Benchmark for rhombohedral LaAlO3 (R-3c)

Static dielectric constant. Calculations give 26.2 with HSE06 hybrid DFT, 25.86 with r2SCAN+D3(BJ), 26.89 with r2SCAN meta-GGA, 25.26 with DFT-LDA, 26.72 with DFT (PBEsol), 25.9 with r2SCANh, 26.15 with r2SCAN+D3(BJ)-ATM, 29.4 with DFT (PBE), 27.1 with SG4, 26.23 with r2SCAN+D4 and 24.9 with r2SCAN0. Experiment gives 23.4 (perovskite, at microwave frequency), 23 (rhombohedral perovskite, 298 K) and 24 (pseudocubic).

Heat capacity at 300 K. Calculations give 95.5 J/(K mol LaAlO3) with r2SCAN meta-GGA. In the lab it is 185.29 J/(mol K) for La2Al2O6 (heat capacity, 298 K).

C11. Calculations give 351 GPa with PBE0, 346.3 GPa with HSE06 hybrid DFT, 243.6 GPa with r2SCAN meta-GGA, 373 GPa with LAK, 324 GPa with vdW-DF-cx, 325 GPa with vdW-DF3-opt2, 288.7 GPa with DFT (PBE), 305.4 GPa with DFT (PBEsol), 358 GPa with HSEsol, 341.7 GPa with MACE-MPA-0+D3(BJ) (machine-learned potential), 259 GPa with SevenNet-0 (machine-learned potential), 358 GPa with r2SCAN+D4, 362 GPa with r2SCAN+D3 and 322 GPa with PBE+D3. Experiment gives 337 GPa (Brillouin scattering and ultrasound).

Electronic dielectric constant. Calculations give 4.703 with DFT (PBE), 4.401 with r2SCAN+D4, 4.741 with DFT-LDA, 4.21 with r2SCANh, 4.18 with HSE06, on the structure from r2SCANh, 4.756 with DFT (PBEsol), 3.99 with r2SCAN0, 4.405 with r2SCAN+D3(BJ), 4.402 with r2SCAN+D3(BJ)-ATM, 4.4 with r2SCAN meta-GGA, 4.07 with r2SCAN with independent particles and HSE06's gap, 4.09 with an independent-particle absorption spectrum (r2SCAN, shifted to HSE06's gap), by independent particles, 4.17 with HSE06 hybrid DFT and 4.784 with SG4. In the lab it is 4.51 (perovskite, single crystal, FTIR reflectivity with factorized TO-LO fit).

Formation energy. Calculations give -3.681 eV/atom with optB88-vdW, -3.695 eV/atom with r2SCAN+rVV10, -3.547 eV/atom with optB86b-vdW, -3.532 eV/atom with rev-vdW-DF2, -3.274 eV/atom with DFT (PBE), -3.57 eV/atom with the RPA on formation and cohesion (on PBEsol's orbitals), -3.351 eV/atom with AM05, -3.62 eV/atom with r2SCAN meta-GGA, -3.446 eV/atom with MS2, -3.474 eV/atom with PBE0, -3.318 eV/atom with revPBE+D3, -3.733 eV/atom with DFT-LDA, -3.416 eV/atom with DFT (PBEsol) and -3.442 eV/atom with HSE06 hybrid DFT. In the lab it is -3588 kJ/mol for La2Al2O6, or -3.7185 eV/atom (formation enthalpy, 298 K) and -1801.6 kJ/mol, or -3.7345 eV/atom (formation enthalpy, perovskite, 298 K).

Thermal expansion at 300 K. Calculations give 8 10⁻⁶/K with r2SCAN meta-GGA. Experiment gives 10 10⁻⁶/K (perovskite, pseudocubic cell).

C66. Calculations give 91.6 GPa with optB86b-vdW, 87.3 GPa with vdW-DF-cx, 94.9 GPa with DFT (PBE), 93.4 GPa with optB88-vdW, 110 GPa with r2SCAN meta-GGA, 125 GPa with LAK, 101 GPa with HSEsol, 103 GPa with HSE06 hybrid DFT, 90.8 GPa with vdW-DF3-opt2, 110 GPa with r2SCAN+rVV10, 87.9 GPa with revPBE+D3, 94.6 GPa with rVV10, 110 GPa with r2SCANh and 105 GPa with PBE0. Measurements give 93 GPa (Brillouin scattering and ultrasound).

C44. Calculations give 125 GPa with r2SCAN+D4, 126 GPa with r2SCAN+rVV10, 97.24 GPa with DFT (PBEsol), 101 GPa with vdW-DF2, 129 GPa with HSEsol, 123 GPa with PBE0, 113 GPa with PBE+D3, 110.5 GPa with r2SCAN meta-GGA, 115 GPa with vdW-DF-cx, 115.2 GPa with HSE06 hybrid DFT, 92.1 GPa with DFT (PBE), 126 GPa with r2SCANh, 122 GPa with revTPSS and 118 GPa with LAK. In the lab it is 121 GPa (Brillouin scattering and ultrasound).

Bulk modulus. Calculations give 183 GPa with rVV10, 186 GPa with revPBE+D3, 195.5 GPa with DFT (PBEsol), 211 GPa with HSEsol, 206 GPa with r2SCANh, 173 GPa with PET-MAD, Reuss's bound at 300 K, on a structure that the potential relaxed and DFT didn't, 190 GPa with rev-vdW-DF2, 196 GPa with LAK, 192 GPa with r2SCAN, Reuss's bound at 300 K, 200 GPa with HSE06 hybrid DFT, 187 GPa with PBEsol, Reuss's bound at 300 K, on the crystal relaxed again in that, 201 GPa with r2SCAN meta-GGA, 180.4 GPa with DFT (PBE) and 201 GPa with PBE0. Measurements give 190 GPa.

C33. Calculations give 399 GPa with HSE06 hybrid DFT, 374 GPa with revPBE+D3, 365 GPa with rVV10, 405.7 GPa with DFT (PBEsol), 418 GPa with r2SCAN+D3, 378 GPa with DFT (PBE), 417 GPa with r2SCAN+rVV10, 390 GPa with vdW-DF-cx, 429 GPa with r2SCAN meta-GGA, 399 GPa with PBE0, 422 GPa with HSEsol, 331.5 GPa with SevenNet-0 (machine-learned potential), 428 GPa with LAK and 340 GPa with BLYP. Experiment gives 411 GPa (Brillouin scattering and ultrasound).